compound  space group  system  functional  remark  result  measured
Ag3I5  C2  -  an independent-particle absorption spectrum (r2SCAN+rVV10, shifted to HSE06's gap)  -  birefringence at 589 nm 2.098; calculated height of the onset of absorption above the band gap 0.01 eV  -
antifluorite Mg₂Sn  Fm3̄m  under 1.5 GPa  LAK  -  calculated band gap 0.00 eV  Mg2Sn (Fm-3m) at ambient pressure: band gap = 0.33 eV (0 K, indirect)
Rb7Br9  Pccm  -  r2SCAN+rVV10  -  net moment 0.00 μB/atom  -
beta-cristobalite O₂Si  I4̄2d  -  PBEsol  -  density 2.166 g/cm³; mean distance to the nearest neighbour 1.621 Å; lattice constant a 5.005 Å; lattice constant c 7.353 Å; shortest distance from Si to another atom 1.621 Å  a = 5.07, c = 7.17 Å (β-cristobalite); O2Si (phase not stated): density = 2.65 g/cm³ (crystalline)
BiSbSe₃  R3m  freestanding sheet, 3 layers thick  MACE-MPA-0+D3(BJ) (machine-learned potential)  -  cleavage energy 0.36 J/m2  -
O₆SrV₂(010)  C2/m  -  r2SCAN+rVV10  -  surface energy 0.65 J/m2  -
Cu3Au-type InZr₃  -  -  r2SCAN, from the Fermi surface  -  mean plasma frequency 3.81 eV  -
AsPd₂  Cmc2₁  -  r2SCAN  -  density 10.18 g/cm³; energy above competing phases 1 meV/atom; cohesive energy 4.06 eV/atom; states at Fermi level 0.28 per eV per atom  AsPd2 (α): density = 10.54 g/cm³ (X-ray density)
antifluorite GeMg₂  Fm3̄m  -  PBEsol  -  longitudinal speed of sound in a polycrystal 5.947 km/s; transverse speed of sound in a polycrystal 3.721 km/s; elastic Debye temperature 439.3 K  Debye temperature = 492 K (from elastic constants measured by sound velocities at 80-300 K)
CdCl2-type Cl₂Ni  R3̄m  -  PBE0  -  calculated band gap 4.76 eV  band gap = 4.7 eV (single crystal, 100 K, photoconductivity)
CaAlSiH  P3m1  -3% biaxial strain in the (0001) plane, other dimensions held  PBEsol  -  mean distance to the nearest neighbour 2.049 Å; shortest distance from Al to its first shell of neighbours 1.751 Å; longest distance from Al to its first shell of neighbours 1.751 Å  -
O₆PbSrTe  P312  -  r2SCAN+rVV10  -  net moment 0.00 μB/atom  -
Ti  P6/mmm  at 8 GPa  MEAM (force field)  without LO-TO splitting  top optical phonon 278 cm-1  -
hcp Zr  -  -  r2SCAN  -  volume 23.5 Å³/atom  volume = 23.28 Å³/atom (diffraction)
aragonite CCaO₃  -  -  r2SCAN  -  density 2.96 g/cm³; energy above competing phases -223 meV/atom; cohesive energy 6.08 eV/atom  density = 2.931 g/cm³ (aragonite); CCaO3 (R-3c): cohesive energy = 5.916 eV per atom
LaMnOSb  P4/nmm  -  r2SCAN+rVV10  -  density 6.47 g/cm³; energy above competing phases -110 meV/atom; cohesive energy 5.38 eV/atom  -
ordered AlSb₀.₂₅As₀.₇₅  P3m1  -  PBEsol  -  bulk modulus 66 GPa  -
AlRu₂Zr  Fm3̄m  -  r2SCAN  -  density 8.69 g/cm³; energy above competing phases 3 meV/atom; cohesive energy 6.21 eV/atom; states at Fermi level 0.82 per eV per atom  -
ordered InSe₀.₅S₀.₅  R3m  freestanding sheet, 3 layers thick  PBE+D3(BJ)  -  cleavage energy 0.31 J/m2  -
B₈ReW  P6̄m2  -  r2SCAN  -  volume 8.1 Å³/atom  -
Hg2AuSbF6  R-3  -  r2SCAN+rVV10  -  density 9.07 g/cm³; energy above competing phases 39 meV/atom; cohesive energy 3.14 eV/atom; states at Fermi level 0.07 per eV per atom  -
CrLi₂O₃  Cmc2₁  -  r2SCAN+U  -  density 2.98 g/cm³; energy above competing phases 78 meV/atom  -
F₃In  P3̄m1  keeping the LuF₃ lattice  PBEsol  -  static permittivity 9.8  -
Ga2GeP2  Imm2  -  r2SCAN  -  volume 20.8 Å³/atom  -